Computed values

1. NaCl-type ytterbium monoarsenide: r2SCAN largest atomic magnetic moment 0.47 μ_B, magnetization 0.00 T, magnitude of the spin polarisation P at the Fermi energy 0.00 %, energy gain of the FM state over the most stable alternative spin configuration -21 meV per magnetic atom [observed: ordered moment 0.82 μB (for Yb)]
2. Pt-Zn-Sn compound Pt5Zn2Sn (#55): r2SCAN volume-normalized absorption cross section of a small nanosphere in water (400–700 nm) 15 μm²/μm³, volume-normalized absorption cross section of a small nanosphere in water (700–1350 nm) 2.3 μm²/μm³
3. Rh2Si (Pnma): r2SCAN EPC constant λ 0.49, relative contribution of the three lowest phonon branches to λ 18 %, Tc 1.2 K, anisotropic superconducting transition temperature 1.4 K, critical temperature Tc estimated with McMillan's equation 1.3 K, superconducting transition temperature from the Allen–Dynes formula 1.3 K
4. CsTlSnBr6 (cesium thallium tin bromide) (#149): r2SCAN+rVV10 occupation n_5p per Cs atom 6.0, band center ε_5p − E_VBM of occupied Cs states -7.02 eV, occupation n_6s per Tl atom 2.0, band center ε_6s − E_VBM of occupied Tl states -3.10 eV, occupation n_6p per Tl atom 0.8, occupation n_5s per Sn atom 1.2
5. B2 NiMn (Pm-3m), +1% uniaxial strain along [001]: HSE06 DOS within ~0.2 eV of EF 0.134 states/eV per atom, spin polarization around the Fermi energy 100 %, maximum spin magnetic moment on a single atom 4.074 μ_B, strain energy 0.252 meV per atom, uniaxial stress (tension positive) 1.054 GPa
6. La3Pt2Cu2Si4 (lanthanum platinum copper silicide) (#71): r2SCAN ε2^inter(0.5 eV) 72, ε2^inter(0.75 eV) 36, ε2^inter(1 eV) 25, ε2^inter(1.25 eV) 21, ε2^inter(1.5 eV) 16, ε2^inter(2 eV) 11
7. Ba-Rh-Sn-Bi compound Ba2Rh4Sn3Bi (#115): r2SCAN atomic volume 23.8 Å³/atom
8. Cd2AuAg (Fm-3m): r2SCAN atomic volume 18.7 Å³/atom [observed: volume 18.35 Å³/atom (diffraction)]
9. Ni3Sn-type La3Al: r2SCAN elastic shear modulus 20.2 GPa, modulus of elasticity 51.7 GPa, Poisson's ratio ν 0.28, density 5.95 g cm⁻³, bulk modulus 38.7 GPa, Ranganathan–Ostoja-Starzewski anisotropy index 0.17 [observed: density 5.971 g/cm³ (hexagonal, X-ray density)]
10. K4UO2(PO4)2 (#137): r2SCAN E above hull 0.0 meV per atom, E_coh per atom 5.29 eV per atom, density 3.63 g cm⁻³, spin-orbit-corrected formation energy per atom -2.707 eV per atom
11. LaMgSi2 (lanthanum magnesium silicide) (#141): r2SCAN La 5d partial density of states at the Fermi level per eV per La atom 0.31, La 4f partial density of states at the Fermi level per eV per La atom 0.084, Si 3p partial density of states at the Fermi level per eV per Si atom 0.16
12. Fr2NaLuBr6 (francium sodium lutetium bromide) (#225): r2SCAN+rVV10 E above hull 0.0 meV per atom, density 5.35 g cm⁻³, spin-orbit-corrected formation energy per atom -2.060 eV per atom
13. Sr2CoTiO6 (strontium cobalt titanium oxide) (#123): r2SCAN+U CIELAB lightness L* 61, CIELAB a* -4, CIELAB b* (+ yellow, − blue) 23, CIE 1976 a,b chroma 24
14. FeInO4 (iron indium oxide) (#109), same cell size and shape as FeAlO4: PBEsol magnetic moment 0.00 Bohr magnetons per atom
15. TlBr (P63/mmc), (11-20) surface, 11.2 Å film: HSE06 surface IP 5.64 eV
16. Re-Al compound ReAl12 (#204): r2SCAN calculated band gap with SOC 0.00 eV
17. Pt-Ag-Au compound PtAgAu2 (#65): r2SCAN Drude plasma frequency 6.42 eV, root-mean-square Fermi velocity 9.38 ×10⁵ m/s, ρ0λ product 11.5 ×10⁻¹⁶ Ω m², lowest plasma frequency ωp 5.93 eV, ωp,max 6.68 eV, product of bulk resistivity and mean free path (ρ0λ) along the optimal axis 10.3 ×10⁻¹⁶ Ω m²
18. La3Mg4Ge4 (lanthanum magnesium germanide) (#71): r2SCAN (remark: metallic, and in good metals electrons carry most of the heat) bulk modulus divided by modulus of rigidity 1.56, longitudinal speed of sound 4.73 km s⁻¹, S-wave velocity VS 2.78 km s⁻¹, average sound speed v_avg 3.08 km s⁻¹, Debye characteristic temperature 318 K, lower limit of lattice thermal conductivity 0.69 W/(m·K)
19. Ba-Mg-Zn compound BaMg2Zn6 (#71): r2SCAN ρλ figure of merit along the worst transport axis 20.6 ×10⁻¹⁶ Ω m²
20. SnReF6 (tin rhenium fluoride) (#225): r2SCAN largest on-site spin moment (sphere-integrated) 1.50 μ_B
21. Tl2Ba3O6 (thallium barium oxide) (#139): r2SCAN ΔEf -1.94 eV per atom
22. Ga2V3O8 (gallium vanadium oxide) (#64): HSE06 calculated band gap 0.96 eV
23. Ra2PbSe3 (radium lead selenide) (#71): r2SCAN+rVV10 shifted to the HSE06 gap refractive index na at 589 nm 2.84, index of refraction along b at a wavelength of 589 nm 3.18, refractive index for 589 nm light polarised parallel to the c-axis 2.74
24. Ba-Mg-Ag-Ga compound Ba2MgAg6Ga (#166): r2SCAN occupation n_5p per Ba atom 6.0, centre of gravity of the occupied Ba 5p states with respect to the Fermi energy -14.46 eV, occupation n_4d per Ag atom 9.9, centre of gravity of the occupied Ag 4d states with respect to the Fermi energy -5.03 eV, occupation n_4s per Ga atom 1.5, centre of gravity of the occupied Ga 4s states with respect to the Fermi energy -6.68 eV
25. W-Co compound WCo3 (#187), isolated P impurity: r2SCAN (remark: it replaces W; Another defect let the crystal relax to a form that is 4 meV per atom lower, so the crystal may be unstable, though in a metal so small a gain may come from the sampling of k-points; with a chemical potential of 0.0 eV for the replaced atom) E_sol relative to the pure solute element -2.76 eV
26. TlNpBr5 (C2/c): r2SCAN+rVV10 atomic volume 34.4 Å³/atom
27. RhPSe (#14): r2SCAN E above hull 22 meV per atom, E_coh per atom 4.52 eV per atom, density 6.91 g cm⁻³ [observed: RhPSe (pyrite-type derivative): density 7.26 g/cm³ (298 K, ordered, X-ray density)]
28. Na2Zn(CO3)2 (#148): r2SCAN m*_DOS (electrons) 0.78 m_0, conduction band effective density of states Nc at 300 K 1.7e+19 per cm³, spacing of the two lowest CBs 1.11 eV, hole mass 6.0 m_0, m*_DOS,h 12 m_0, effective valence band density of states (300 K) 9.8e+20 per cm³
29. Sn4S5 (tin sulfide) (#87), (001) face: r2SCAN+rVV10 work function Φ 4.67 eV
30. Sm2Ta2O7Cl2 (C2/m): r2SCAN elastic shear modulus 63.7 GPa, modulus of elasticity 166 GPa, Poisson's ratio ν 0.31, density 7.48 g cm⁻³, bulk modulus 135 GPa, Ranganathan–Ostoja-Starzewski anisotropy index 0.88
31. La-Au-Zn-Bi compound La2Au4ZnBi (#164): r2SCAN 450 nm reflectance 47 %, 550 nm reflectance 56 %, 633 nm reflectance 52 %, 650 nm reflectance 52 %
32. Ge5TeSe4 (#12), conduction electrons: HSE06 + SOC thermoelectric power at 900 K and a carrier density of 1e+18 cm⁻³ 53 μV K⁻¹, thermoelectric power at 900 K and a carrier density of 1e+19 cm⁻³ -271 μV K⁻¹, thermoelectric power at 900 K and a carrier density of 1e+20 cm⁻³ -270 μV K⁻¹, thermoelectric power at 900 K and a carrier density of 1e+21 cm⁻³ -138 μV K⁻¹